CaZn2Sb2 (P-3m1) was studied in DFT-PBEsol, where its lowest optical phonon at the zone centre (negative if imaginary) equals 38.96 cm⁻¹.

Within DFT-PBEsol, rhombohedral B2AsSb (R3m) (+3% equibiaxial strain in (11-20)) is found to have a lowest optical phonon at the zone centre (negative if imaginary) of 111.1 cm⁻¹, a mean lattice thermal conductivity at 300 K of 227.6 W/(m K), a lattice thermal conductivity across the c axis at 300 K of 268.5 W/(m K), a lattice thermal conductivity along the c axis at 300 K of 145.8 W/(m K) and a mean lattice thermal conductivity at 300 K with a single isotope of each element of 285.7 W/(m K).

When YNiSb (F-43m) at ambient pressure is measured, the thermal conductivity is 2.3 W/(m K) (300 K, lattice part). half-Heusler YNiSb (at a pressure of 3 GPa) was studied in DFT-PBEsol, where its lowest optical phonon at the zone centre (negative if imaginary) equals 183.0 cm⁻¹, its mean electronic relative permittivity equals 17.98, its mean lattice thermal conductivity at 300 K equals 11.26 W/(m K), its mean lattice thermal conductivity at 300 K with a single isotope of each element equals 11.59 W/(m K), its long-wavelength refractive index (mean over directions) equals 4.240 and its birefringence (extraordinary less ordinary index) equals 0.000.

rhombohedral InGaO3 (R3c) (+1.6% equibiaxial strain in (0001)) was studied in DFT-PBEsol, where its lowest optical phonon at the zone centre (negative if imaginary) equals 129.9 cm⁻¹.

Within PBE+D3(BJ), 2H-tin disulfide (P-3m1) is found to have a lowest optical phonon at the zone centre (negative if imaginary) of 201.4 cm⁻¹.

delta-tungsten mononitride (P-6m2) (+1.6% [1-100] uniaxial strain) was studied in DFT (LDA), where its lowest optical phonon at the zone centre (negative if imaginary) equals 489.4 cm⁻¹.

tetragonal molybdenum phosphide (I4_1md) was studied in DFT-PBE, where its lowest optical phonon at the zone centre (negative if imaginary) equals 146.6 cm⁻¹.

cubic aluminum arsenide (+0.75% equibiaxial strain in (110)) was studied in DFT-PBE, where its lowest optical phonon at the zone centre (negative if imaginary) equals 339.8 cm⁻¹.

In experiments on unstrained TaC (Fm-3m), the resistivity is 25 μΩ cm (295 K, handbook value). In experiments on unstrained TaC (NaCl type, Fm-3m), the resistivity is 30 μΩ cm. In experiments on unstrained TaC (rock salt, Fm-3m), the electron–phonon coupling constant is 0.65 (powder, by McMillan's formula, specific heat and Tc with McMillan formula). Within DFT-PBEsol, rock-salt tantalum carbide (+0.8% equibiaxial strain in (001)) is found to have a lowest optical phonon at the zone centre (negative if imaginary) of 534.9 cm⁻¹, a resistivity from phonons at 300 K (in the basal plane) of 17.21 μΩ cm, a resistivity from phonons at 300 K (along c) of 14.76 μΩ cm, an electron-phonon coupling constant λ of 0.804 and an electrons' mean free path at 300 K of 4.409 nm.

monoclinic Al3As2Sb (Pm) was studied in DFT-PBE, where its lowest optical phonon at the zone centre (negative if imaginary) equals 51.33 cm⁻¹.

Within DFT-PBEsol, C15 Laves phase TaV2 is found to have a lowest optical phonon at the zone centre (negative if imaginary) of 155.4 cm⁻¹, an electron-phonon coupling constant λ of 0.867 and an electrons' mean free path at 300 K of 1.633 nm.

rhombohedral BaSnTe2 (R-3m) was studied in DFT-PBEsol, where its lowest optical phonon at the zone centre (negative if imaginary) equals 53.88 cm⁻¹.